Simulation summary

## (100)-oriented Ti3Sn2O10 surface (space group Cmm2, no. 35), top layer 5 O, then Ti6Sn4O10
r2SCAN results
surface energy: 0.97 J/m2

## Cs4Sn2BrCl3I4 (space group C2/m, no. 12)
HSE06 results
mean distance from Cl to its 2 nearest neighbours: 2.815 Å
mean distance from Br to its 2 nearest neighbours: 2.939 Å

## AgZn2GaTe4 (space group I-42m), temperature: 900, bands: hse06, carriers: electrons, doping: 19
strained cells' stresses (r2SCAN+rVV10) results
longitudinal modulus, as AMSET was given it: 78 GPa

## La3GaN (space group Cmcm)
r2SCAN+rVV10 results
electrons per atom (filled shells, Ga 4p): 2.1
band centre from the Fermi level (filled shells, Ga 4p): -1.10 eV
electrons per atom (filled shells, N 2p): 3.9
band centre from the Fermi level (filled shells, N 2p): -3.01 eV

## Eu2DyNbO6 (space group I4/m)
r2SCAN results
remark: 4f levels left out
energy above hull: 23 meV/atom
density: 7.79 g/cm³
net moment without the 4f moments of Dy: 14 μB per formula unit

## Nb5S2 (space group I4/mmm)
optB88-vdW results
remark: doubtful: it includes the strain energy of another functional's geometry
formation energy: -0.64 eV/atom

## Sr(OH)2·H2O (space group Pmc21, no. 26)
r2SCAN+rVV10 results
isochoric specific heat at 298 K: 0.808 J/(g K)

## Hg2PI (space group I-42d, no. 122)
PBEsol results
density: 7.34 g/cm³
energy above competing phases: 45 meV/atom

## Mg6TiO8 (space group Fm-3m, no. 225), uniaxial strain ε = -0.75% along [001]
rigid-ion Morse (force field) results
lowest optical phonon at the zone centre (negative if imaginary): 157.0 cm⁻¹

## MoPt4 (space group I4/m), +1% biaxial strain in the (001) plane
MEAM (force field) results
lowest optical phonon at the zone centre (negative if imaginary): 101.5 cm⁻¹

## silicon lanthanum oxynitride glass (La/(Si+La) = 0.22, N/(N+O) = 0.16)
r2SCAN+rVV10 results
remark: a learned potential made the glass
mean Born charge (La): 3.92 e
mean Born charge (N): -2.21 e
mean Born charge (O): -1.89 e
mean Born charge (Si): 3.24 e

## NaLiCd2F6 (space group R3, no. 146)
r2SCAN results
electron density of states mass: 0.53 m_e
effective density of conduction states at 300 K: 9.6e+18 per cm³
distance to the next conduction band: 4.00 eV
hole mass: 3.9 m_e
hole density of states mass: 13 m_e
effective density of valence states at 300 K: 1.2e+21 per cm³

## MgAu3 (space group P63/mmc, no. 194)
r2SCAN results
states at the Fermi level: 0.26 per eV per atom

## KPbPS4 (space group Pnma, no. 62)
r2SCAN+rVV10 results
energy above hull: 0.0 meV/atom
cohesive energy: 3.66 eV/atom
density: 3.77 g/cm³
formation energy with spin-orbit coupling: -0.781 eV/atom
measured: KPbPS4 (orthorhombic): density = 3.665 g/cm³ (single crystal, calculated from lattice parameters, X-ray)

## cadmium thiogallate (CdGa2S4), at a temperature of 600 K
r2SCAN results
lattice thermal conductivity: 3.2 W/(m K)
isotopically pure lattice thermal conductivity: 3.3 W/(m K)
lattice thermal conductivity in 100 nm grains: 1.9 W/(m K)
lattice thermal diffusivity: 1.8 mm²/s
isochoric heat capacity: 1.76 MJ/(m³ K)
heat capacity weighted anharmonic linewidth percent of frequency: 2.4

## Ba3GaAs3 (space group Cmce, no. 64)
r2SCAN+SOC results
valence spin splitting: 0.00 meV
valence spin splitting coefficient α: 0.00 eV Å
conduction spin splitting: 0.00 meV
conduction spin splitting coefficient α: 0.00 eV Å

## MgAg6Ge (space group P4/mmm, no. 123)
r2SCAN results
interband ε2 (3 eV): 7.9
interband ε2 (5 eV): 3.9

## MgRu5Al6 (space group Immm, no. 71)
r2SCAN results
mean Bader charge (Mg): 1.57 e
mean Bader charge (Ru): -2.53 e
mean Bader charge (Al): 1.84 e

## trigonal Sc2C(0001) on tetragonal Nb5Se4(110)
r2SCAN+rVV10 results
work of separation: 2.00 J/m²
shortest distance across: 2.60 Å
contact potential: 0.239 eV

## Mg2ZrN2 (space group P-3m1, no. 164)
r2SCAN+rVV10 results
volume: 13.6 Å³/atom

## TiSbTe4 (space group C2/m)
r2SCAN+rVV10 results
states at Fermi level with spin-orbit coupling: 0.50 per eV per atom

## scandium polonide (space group P63/mmc, no. 194)
r2SCAN results
density: 7.47 g/cm³
energy above competing phases: 15 meV/atom
cohesive energy: 4.07 eV/atom
states at Fermi level: 0.69 per eV per atom

## Y2O3 (space group R-3c), at 300 K
r2SCAN results
lattice thermal conductivity (a): 13 W/(m K)
lattice thermal conductivity (b): 13 W/(m K)
lattice thermal conductivity (c): 12 W/(m K)
measured: Y2O3 (Ia-3): thermal conductivity = 12.8 W/(m K) (295 K), thermal conductivity = 13.6 W/(m K) (single crystal)

## HfPtSn (space group F-43m, no. 216)
r2SCAN results
remark: signs depend on the cell's orientation
ions' part of the Pockels coefficient (r41): -0.76 pm/V